| Formula | Space group | Case | Functional | Remark | Result | expt. |
|---|---|---|---|---|---|---|
| AlSn2Ge2TaO12 | Cmm2 | - | r2SCAN | - | magnetic moment 0.00 μB/atom | - |
| CrMo3Zr2 | R-3m, #166 | - | r2SCAN | - | Neel temperature 525 K; mean field temperature 697 K; Curie Weiss temperature -100 K; magnon bandwidth 338 meV; fastest magnon speed 93 km/s | - |
| SnSrTe2 | P4/mmm, #123 | electrons | HSE06 + SOC | - | highest power factor over relaxation time (with a coefficient of at least 100 microvolt per K, 300 K) 2.9 ×10¹⁰ W/(m K² s); highest power factor over relaxation time (with a coefficient of at least 100 microvolt per K, 600 K) 45 ×10¹⁰ W/(m K² s) | - |
| C10H17Cl3CuN4O | P-1, #2 | - | r2SCAN+rVV10 | - | energy above hull 202 meV/atom; cohesive energy 4.36 eV/atom; density 1.65 g/cm³ | - |
| Ba2NiAu6Ge | R-3m | - | r2SCAN | - | interband ε2 (3 eV) 10; interband ε2 (5 eV) 5.8 | - |
| Al3AsSb2 | P3m1, #156 | at 1 GPa | r2SCAN0 | - | calculated smallest direct gap 1.951 eV | - |
| Fe3V3C | Fd-3m, #227 | - | r2SCAN | - | field gradient Vzz (V) -4.38 ×10²¹ V/m²; field gradient's asymmetry (V) 0.56; quadrupole coupling size (V) 5.51 MHz; highest NQR line (V) 1.14 MHz; field gradient Vzz (C) -0.02 ×10²¹ V/m² | - |
| GaCsS2-mC16 | - | - | r2SCAN+rVV10 | - | mean phonon frequency (Cs) 52 cm-1; mean phonon frequency (Ga) 185 cm-1; mean phonon frequency (S) 228 cm-1 | - |
| heideite (Ti2FeS4) | - | - | r2SCAN | - | field gradient Vzz (Fe) 11.5 ×10²¹ V/m²; field gradient's asymmetry (Fe) 0.44; field gradient Vzz (Ti) -2.47 ×10²¹ V/m²; field gradient's asymmetry (Ti) 0.03; quadrupole coupling size (Ti) 14.8 MHz; highest NQR line (Ti) 3.16 MHz | - |
| TiCu2Se3 | C2/m, #12 | F incorporated on the Se sublattice (F_Se), site 4i at 0.09 0 0.84, in the growth that favours it most | r2SCAN with HSE06 band edges | further charges may be stable | formation energy with Fermi level at valence band top (charge +1) 1.12 eV; formation energy with Fermi level at valence band top (charge 0) 1.86 eV | - |
| CsGdCdS3 | Cmcm | - | r2SCAN+rVV10 | - | mean Bader basin volume (Cs) 37.4 Å³; mean Bader basin volume (Gd) 16.7 Å³; mean Bader basin volume (Cd) 18.7 Å³; mean Bader basin volume (S) 32.8 Å³ | - |
| β-GeS2 | P21/c | - | r2SCAN+rVV10 and r2SCAN | - | electron Frohlich coupling 1.14; electron polaron binding 40 meV; mean longitudinal polar phonon 35 meV | - |
| MoCdTeO6 | P-42_1m, #113 | N incorporated on the O sublattice (N_O), site 4e at 0.28 0.78 0.79 | r2SCAN+rVV10 with HSE06 band edges | further charges may be stable | zero phonon line (electron capture at charge 0) 2.88 eV; relaxation energy (electron capture at charge 0) 0.97 eV; mean phonon energy (electron capture at charge 0) 57 meV; lower bound on the Huang Rhys factor (electron capture at charge 0) 16.9; classical barrier to nonradiative capture (electron capture at charge 0) 0.94 eV; emission peak if radiative (electron capture at charge 0) 1.91 eV | - |
| Ba1.5Sr0.5Nb5O9 | P4/mmm | random alloy | r2SCAN | - | formation energy -2.81 eV/atom | - |
| LaAsS | Pnma, #62 | - | r2SCAN | may be too low, without LO-TO splitting | highest phonon frequency 279 cm-1 | - |
| ZrTaN | P4/nmm | - | r2SCAN | - | resistivity at 300 K (a) 19 μΩ cm; resistivity at 300 K (c) 28 μΩ cm | - |
| GaIn4Sb3As2 | R3m, #160 | - | PET-MAD-S 1.6 (machine-learned potential) | - | volume 31.0 Å³/atom | - |
| Au4Ge2Bi3 | P-1, #2 | - | r2SCAN | - | volume 22.9 Å³/atom | - |
| GaAgMg | Pmma, #51 | - | r2SCAN | - | interband ε2 (3 eV) 8.6; interband ε2 (5 eV) 2.4 | - |
| SrThAsP | I41md | temperature: 300, grain: 50 | r2SCAN+rVV10 | - | lattice thermal conductivity along c at 300 K by the Boltzmann equation in r2SCAN 5.05 W/(m K); share of the lattice thermal conductivity in r2SCAN with dispersion forces at 300 K that is left in grains of 50 nm 45 % | - |
| VAu4 | C2/m | - | HSE06 | - | density of states within about 0.4 eV of the Fermi level 0.229 states/eV per atom; largest spin moment on one atom 2.565 μB | VAu4 (I4/m): ordered moment = 1 μB (for V, pulsed-field magnetization) |
| SiTe2 | I4/mcm, #140 | - | HSE06 | - | volume 25.9 Å³/atom | - |
| TaGeSi | P3_212, #153 | - | r2SCAN | - | field gradient Vzz (Ta) 6.00 ×10²¹ V/m²; field gradient's asymmetry (Ta) 0.58; quadrupole coupling size (Ta) 460 MHz; highest NQR line (Ta) 95.1 MHz; field gradient Vzz (Ge) -7.88 ×10²¹ V/m²; field gradient's asymmetry (Ge) 0.49 | - |
| Sn4Y5 | Pnma, #62 | - | r2SCAN | - | mean Bader charge (Y) 1.57 e; mean Bader charge (Sn) -1.96 e | - |